Simulation summary

hexagonal Sc3Ti2Si3 (space group P63/mcm, hexagonal) by r2SCAN meta-GGA (remark: the magnetic order is undecided) → largest atomic moment 0.68 μB, magnetisation 0.17 T, size of the spin polarisation at Fermi level 13 %, lead of parallel spins over the best other order 0.0 meV per magnetic atom
MnAu6Zn (space group P4/mmm) by r2SCAN meta-GGA → largest atomic moment 4.33 μB, magnetisation 0.00 T, size of the spin polarisation at Fermi level 0.00 %, lead of parallel spins over the best other order -35 meV per magnetic atom
monoclinic Y2ThRu6 (space group C2/m, monoclinic) by r2SCAN meta-GGA (remark: the magnetic order is undecided) → largest atomic moment 0.35 μB, magnetisation 0.01 T, size of the spin polarisation at Fermi level 14 %, lead of parallel spins over the best other order -0.4 meV per magnetic atom
tetragonal V2FeIr (space group P4/mmm, tetragonal) by r2SCAN meta-GGA → largest atomic moment 2.30 μB, magnetisation 0.11 T, size of the spin polarisation at Fermi level 31 %
tetragonal TiNi4P2 (space group P42/mnm, tetragonal) by r2SCAN meta-GGA (remark: the magnetic order is undecided) → largest atomic moment 0.29 μB, magnetisation 0.10 T, size of the spin polarisation at Fermi level 0.00 %, lead of parallel spins over the best other order 7 meV per magnetic atom
tetragonal Pm5Ag3 (space group I4/mcm, tetragonal) by r2SCAN meta-GGA (remark: 4f moments left out; the magnetic order is undecided) → largest atomic moment 0.13 μB, magnetisation 0.07 T, size of the spin polarisation at Fermi level 6 %
tetragonal Ti2Cu3 (space group P4/nmm, tetragonal) by r2SCAN meta-GGA → largest atomic moment 0.41 μB, magnetisation 0.00 T, size of the spin polarisation at Fermi level 0.00 %, lead of parallel spins over the best other order -6 meV per magnetic atom
FeRu5B12 (space group P-62m) by GGA-PBEsol (remark: the magnetic order is undecided) → largest atomic moment 0.24 μB, magnetisation 0.02 T, size of the spin polarisation at Fermi level 8 %, lead of parallel spins over the best other order 0.0 meV per magnetic atom
rhombohedral CrGe5Te6Se (space group R3m, rhombohedral) by r2SCAN meta-GGA (remark: the magnetic order is undecided) → largest atomic moment 3.17 μB, magnetisation 0.00 T, size of the spin polarisation at Fermi level 0.00 %, lead of parallel spins over the best other order -1 meV per magnetic atom
NbWCo2 (space group R3m) by r2SCAN meta-GGA → largest atomic moment 1.90 μB, magnetisation 0.02 T, size of the spin polarisation at Fermi level 1 %, lead of parallel spins over the best other order -5 meV per magnetic atom
hexagonal Mn5Si3 by r2SCAN+rVV10 → largest atomic moment 3.24 μB, magnetisation 1.62 T, size of the spin polarisation at Fermi level 10 %, lead of parallel spins over the best other order 88 meV per magnetic atom [experiment: ordered moment 2.3 μB (for Mn, the largest of the sites' moments)]
orthorhombic LiTiVO4 (space group Cmcm, orthorhombic) by r2SCAN meta-GGA → largest atomic moment 1.47 μB, magnetisation 0.00 T, lead of parallel spins over the best other order -40 meV per magnetic atom